CaRu2B2 in I4/mmm, tetragonal by r²SCAN => Ca 3d projected DOS at the Fermi level (states/eV per Ca atom) 0.18, Ru 4d projected DOS at the Fermi level (states/eV per Ru atom) 0.62, B 2p projected DOS at the Fermi level (states/eV per B atom) 0.098
CaNi3ZnC in P6/mmm, hexagonal by r²SCAN => bulk modulus B 137 GPa
ordered Mg0.5Hg0.5S in Pna2_1, orthorhombic by HSE => calculated smallest valence-to-conduction band separation at the same k-point 2.36 eV, calculated band gap including spin-orbit coupling 2.35 eV, calculated direct band gap with SOC 2.35 eV
ErHSe in P-6m2, hexagonal by r2SCAN, static, by perturbation theory => max. static d_eff (all polarizations parallel) 10.24 pm/V, static Kurtz–Perry effective NLO coefficient d_KP 7.07 pm/V
Pb2CdSnSe4 in R-3m, rhombohedral by PET-OMat-S (machine-learned potential) => lowest optical phonon frequency at Γ (imaginary shown as negative) 31.92 1/cm
a-SiZrOxNy (Si:Zr = 87:13, O:N = 43:57) by r2SCAN+rVV10 (remark: a learned potential made the glass) => ε_∞ 3.69, static dielectric constant 8.60
Ba2LaNbO6 in C2/m, monoclinic, +1% [100] uniaxial strain by HSE => volume per atom 16.1 A^3/atom [lab value: unstrained Ba2LaNbO6 (C2/m): volume 16.10 Å³/atom (diffraction)]
C6H12N2O4 in P-1 by HSE06+D3 => calculated E_gap 4.79 eV
PtInGe in P4/nmm, tetragonal, (102) surface plane by r²SCAN => surface energy σ 0.98 J m-2
CdTe–CdS1−xTex (x = 0.75) heterointerface, pseudomorphic on CdS0.25Te0.75(001) by HSE06 with spin–orbit coupling => band offset CBM(second layer) − CBM(first layer) -0.296 eV, band offset VBM(first layer) − VBM(second layer) 0.213 eV, calculated energy gap of the first layer 1.24 eV, calculated energy gap of the second layer 1.16 eV
Y4ScTe5 in I4/m, tetragonal by r2SCAN+rVV10 => g(E_F) 0.61 per eV per atom
Hf2NiAsP in P6_3/mmc, hexagonal by r²SCAN (remark: metallic, and in good metals electrons carry most of the heat) => Pugh's ratio B/G 1.96, longitudinal speed of sound 5.13 km s⁻¹, transverse wave speed c_T 2.83 km s⁻¹, average acoustic velocity 3.15 km s⁻¹, Debye temperature 371 K, κ_min 0.94 W/(m K)